Calculated properties

Formula & Space group & Functional & Remark & Result & experimental value \\
\hline
SrRuGe$_3$ & P6$_3$/mmc, no. 194 & DFT-r2SCAN & - & ruthenium 4d occupation number per atom 7.5; ruthenium 4d band centre (filled states only, Fermi level at zero) -2.28 eV; germanium 4s occupation number per atom 1.5; germanium 4s band centre (filled states only, Fermi level at zero) -8.53 eV; germanium 4p occupation number per atom 2.9; germanium 4p band centre (filled states only, Fermi level at zero) -2.84 eV & - \\
ceria (CeO2) & Fm-3m & optB88-vdW+U & - & V/N 13.8 Å³/atom & volume = 13.20 Å³/atom (diffraction) \\
AcScMoO$_6$ & P312, no. 149 & DFT-r2SCAN & - & effective mass of conduction electrons within the a–b plane 3.6 m_e; m$_e$* along c 1.8 m_e & - \\
AgCd$_2$GaTe$_4$ & I$\bar{4}$2m, no. 121 & r²SCAN+rVV10 & without LO-TO splitting & maximum zone-center phonon frequency (no LO-TO splitting) 199 1/cm & - \\